Calculated properties

| crystal | symmetry | system | experiment | functional | remark | result |
|---|---|---|---|---|---|---|
| MnNiAl2 | P4/mmm | - | - | LAK | doubtful | energy of formation -0.44 eV per atom |
| NaPbCoH6 | Cm | - | - | r²SCAN | doubtful | mean electron mass 0.83 electron masses |
| BaMn(SO4)2 | R-3 | at a temperature of 600 K | - | r²SCAN+U | - | frequency below which heat is carried in 100 nm grains (50%) 55 cm-1; frequency below which heat is carried in 100 nm grains (90%) 168 cm-1 |
| Li2SrBiI | R-3m | - | - | HSE06+D3 | - | energy of formation -1.15 eV per atom |
| Cu2Au4Al | I4/mmm | - | - | r²SCAN | - | interband ε2 (3 eV) 8.1; interband ε2 (5 eV) 5.1 |
| Sr2NiRhIn4 | Amm2 | - | - | r²SCAN | - | electrons per atom (filled shells, In 5p) 2.4; band centre from the Fermi level (filled shells, In 5p) -2.48 eV |
| NaLiGa2Te4 | I-4 | - | - | HSE | - | volume 32.4 Å³ per atom |
| ScNiIn2 | Cmcm | - | - | r²SCAN | - | resistivity times mean free path along worst axis 28.4 ×10⁻¹⁶ Ω m² |
| Sr8In2Ga | C2/m | - | - | r²SCAN | - | volume 40.3 Å³ per atom |
| carbon ditelluride (CTe2) | I-42d | non-spin-polarized | - | r²SCAN+rVV10 | - | density 6.03 g/cm³; cohesive energy 3.30 eV/atom; states at Fermi level 0.063 per eV per atom |
| Fe3Ir | Fm-3m | - | - | r²SCAN | - | magnetisation 2.19 T; spin polarisation at Fermi level -19 % |
| CaMg14CrO16 | Pmmm | - | - | r²SCAN+U and HSE06 | - | static permittivity 11.3 |
| TlZnF6 | R-3 | - | - | r²SCAN | - | net moment 0.12 μB per atom |
| SrZnSi | P-6m2 | - | - | RPA@r²SCAN | doubtful: it includes the strain energy of another functional's geometry | energy of formation -0.43 eV per atom |
| IrSiTe | P21/c | (001) surface, 5.8 Å slab | - | r²SCAN | doubtful | work function 4.83 eV |
| BaZrIr | P4/nmm | (100) surface, 14.0 Å film | - | r²SCAN+SOC | - | density of states within about 0.2 eV of the Fermi level 1.030 states/eV per atom |
| Ba2Pd3InGa4 | P-4m2 | - | - | r²SCAN | - | width of hyperbolic range 0.00 eV; mean interband ε2 from 800 to 2500 nm 40 |
| CdI2-type hafnium ditelluride | - | two-dimensional crystal, thickness of 3 layers | - | rev-vdW-DF2 | - | density of states within about 0.2 eV of the Fermi level 0.269 states/eV per atom |
| LiVF3 | R3c | - | - | r²SCAN with spin–orbit coupling | - | spin magnetisation 0.64 T |
| PbSb2O6(10-12) on a hexagonal GaN(11-20) substrate | - | - | - | r²SCAN+rVV10 with HSE06 band edges | - | valence offset (film less substrate) -1.31 eV; conduction offset (film less substrate) -1.30 eV |
| GaAl2N2As | P3m1 | - | - | r²SCAN | - | reflectance at 589 nm 14.83 %; refractive index at 589 nm 2.232; extinction coefficient at 589 nm 0.190; refractive index at 193 nm 2.206; extinction coefficient at 193 nm 2.048 |
| Cs2ZrCl6 | Fm-3m | - | Cs2ZrCl6 (Fm-3m): optical gap 4.77 eV (nanostructure, UV-visible absorption onset) | HSE | - | calculated least direct gap 4.96 eV; calculated band gap with spin-orbit coupling 4.93 eV |
| Y3FeC4 | Immm | - | - | r²SCAN | - | plasma frequency 1.95 eV; rms Fermi velocity 2.64 ×10⁵ m/s; resistivity times mean free path 40.0 ×10⁻¹⁶ Ω m²; lowest plasma frequency 1.61 eV; highest plasma frequency 2.45 eV; resistivity times mean free path along best axis 26.3 ×10⁻¹⁶ Ω m² |
| Ti2TcAl | Fm-3m | - | - | r²SCAN | - | bulk modulus 170 GPa |
| (NH4)2SrFe(CN)6 | P21/c | holes | - | r²SCAN with spin–orbit coupling | The holes are so heavy that they may hop rather than move in bands, which the calculation assumes | Seebeck coefficient at 900 K (doping 1e+18 per cm³) 841 μV/K; Seebeck coefficient at 900 K (doping 1e+19 per cm³) 642 μV/K; Seebeck coefficient at 900 K (doping 1e+20 per cm³) 444 μV/K; Seebeck coefficient at 900 K (doping 1e+21 per cm³) 244 μV/K |
| Y2ZnNiO6 | R-3 | - | - | r²SCAN+U | - | mean longitudinal polar phonon 47 meV |
| V3Co7 | C2/m | +1% biaxial strain in the (100) plane | - | PET-OMAD-S (machine-learned potential) | - | energy relative to the unstrained cell 3.022 meV/atom; mean in-plane stress, positive in tension 4.537 GPa |
| Sc5Pd4Ag | P4/mmm | - | - | r²SCAN | metallic, and in good metals electrons carry most of the heat | bulk over shear modulus 3.04; longitudinal sound speed 4.87 km/s; transverse sound speed 2.33 km/s; mean sound speed 2.62 km/s; Debye temperature 296 K; minimum lattice thermal conductivity 0.76 W/(m K) |
| BaIn2SnBr6 | R3 | - | - | r²SCAN+rVV10 | - | energy above hull 91 meV/atom; cohesive energy 3.22 eV/atom; density 4.62 g/cm³; formation energy with spin-orbit coupling -1.219 eV/atom |
| Zn3TeSe2O4 | P21/c | - | - | r²SCAN+rVV10 | - | density 5.57 g/cm³; energy above competing phases 38 meV/atom; cohesive energy 3.58 eV/atom |
| C4H7CuNO5 | P21/c | - | - | r²SCAN+rVV10 | - | quadrupole coupling size (Cu) 70.6 MHz; highest NQR line (Cu) 36.1 MHz |
| amorphous SiH (atomic ratio Si:H = 92:8, density 2.391 g/cm³) | - | - | - | r²SCAN+rVV10 | a learned potential made the glass | mean Born charge (H) -0.73 e; mean Born charge (Si) 0.06 e |